DFT results

monoclinic digallium trisulfide / r2SCAN / high-frequency dielectric constant 5.58 [observed: Ga2S3 (γ, F-43m): electronic permittivity 5.8 (298 K, infrared reflectivity)]
monoclinic Nd₂V₂O₄(SeO₃)₄·H₂O (space group C2/c) / r2SCAN / high-frequency dielectric constant 3.68 / lowest optic-mode frequency ω_opt,min 44 cm-1 / max. Gamma-point phonon frequency (incl. LO/TO splitting) 3760 cm-1 / maximum principal refractive index n_max 1.98 / maximum principal value of the vanadium Born effective charge tensor 5.55 e
triclinic MgPbAgF₅ (space group P1̄) / r2SCAN / high-frequency dielectric constant 3.07 / lowest optical phonon frequency ω_opt(Γ) 23 cm-1 / max. Gamma-point phonon frequency (incl. LO/TO splitting) 543 cm-1
alpha-dilithium oxide / r2SCAN / high-frequency dielectric constant 2.74 / lowest optic-mode frequency ω_opt,min 459 cm-1 / max. Gamma-point phonon frequency (incl. LO/TO splitting) 734 cm-1 / 1/ε_∞ − 1/ε_0 0.222 [observed: electronic permittivity 2.68 (infrared reflectivity)]
triclinic TlGe₃AsSe₅ (space group P1) / r2SCAN / high-frequency dielectric constant 8.88
orthorhombic Zn₂PoO₃Br₂ (space group Pccn) / r2SCAN / high-frequency dielectric constant 4.19
cubic zinc disulfide (space group Pa3̄) / r2SCAN / high-frequency dielectric constant 7.54 / lowest optical phonon frequency ω_opt(Γ) 77 cm-1 / max. Gamma-point phonon frequency (incl. LO/TO splitting) 502 cm-1 / 1/ε_∞ − 1/ε_0 0.0716
Na2O2 (space group P-62m) / r2SCAN / high-frequency dielectric constant 2.36 / lowest optical phonon frequency ω_opt(Γ) 163 cm-1 / max. Gamma-point phonon frequency (incl. LO/TO splitting) 861 cm-1 / in-phase vibration frequency of Na and its periodic replicas 233 cm-1
monoclinic Ga₂Sr₃As₄ (space group C2/c) / r2SCAN / high-frequency dielectric constant 9.20 / lowest optical phonon frequency ω_opt(Γ) 53 cm-1 / max. Gamma-point phonon frequency (incl. LO/TO splitting) 252 cm-1 / mean infrared-active phonon frequency 105 cm-1
SbI3Cl8 (space group P-1) / r2SCAN / high-frequency dielectric constant 4.01
tetragonal MgKP (space group P4/nmm) / r2SCAN / high-frequency dielectric constant 5.34
hexagonal SrRa₂Br₆ (space group P6̄) / r2SCAN / high-frequency dielectric constant 3.43
orthorhombic bismuth tellurium bromide (space group Pnma) / r2SCAN / high-frequency dielectric constant 10.83
rhombohedral Ti₂ScNaO₆ (space group R3) / HSE06 / high-frequency dielectric constant 4.62 / lowest optical phonon frequency ω_opt(Γ) 172 cm-1 / max. Gamma-point phonon frequency (incl. LO/TO splitting) 836 cm-1
tetragonal InTl₃Cl₄ (space group P4mm) / r2SCAN / high-frequency dielectric constant 5.36
tetragonal TaSrKO₄ (space group P4/nmm) / r2SCAN / high-frequency dielectric constant 3.74 / lowest optical phonon frequency ω_opt(Γ) 49 cm-1 / max. Gamma-point phonon frequency (incl. LO/TO splitting) 811 cm-1 / wavenumber of the lowest infrared-active vibration 96 cm-1 / birefringence Δn at zero frequency 3.52